First-principles data

cubic BaF2 [Fm-3m], at 10 GPa by GGA-PBEsol → mean atomic volume 17 Å^3/atom [expt.: BaF2 (Fm-3m) at ambient pressure: volume = 19.86 Å³/atom (diffraction)]
TiSiC2 [P3m1], ε_[0001] = +2%, uniaxial by GGA-PBEsol → mean atomic volume 12 Å^3/atom
B2 MgAg [Pm-3m] by r²SCAN → mean atomic volume 18 Å^3/atom [expt.: volume = 18.16 Å³/atom (diffraction)]
antifluorite lithium telluride, ε_[111] = -1.2%, uniaxial by vdW-DF → mean atomic volume 24 Å^3/atom [expt.: unstrained Li2Te (Fm-3m): volume = 22.93 Å³/atom (diffraction)]
diyttrium carbide (Y2C) [R-3m] by GGA-PBE → mean atomic volume 23 Å^3/atom [expt.: volume = 22.71 Å³/atom (diffraction)]
LiTaF6 [R-3] by r²SCAN → mean atomic volume 13 Å^3/atom
lithium scandium ruthenium germanide (LiScRuGe) [F-43m] by r²SCAN → mean atomic volume 15 Å^3/atom
Mg2HfRu2 intermetallic [I4/mmm] by r²SCAN → mean atomic volume 17 Å^3/atom
beta-BaZn2As2 [I4/mmm] by r²SCAN+rVV10 → mean atomic volume 23 Å^3/atom [expt.: BaZn2As2 (Pnma): volume = 23.19 Å³/atom (diffraction)]
Ba4Zn5As2O6 [I4/mmm] by r²SCAN → mean atomic volume 18 Å^3/atom
PtS [P42/mmc], -0.75% uniaxial strain along [001] by revTPSS → mean atomic volume 19 Å^3/atom [expt.: unstrained PtS (P42/mmc): volume = 18.36 Å³/atom (diffraction)]
calcium zinc phosphide (CaZn2P2) [P-3m1] by GGA-PBE → mean atomic volume 19 Å^3/atom [expt.: volume = 19.31 Å³/atom (diffraction)]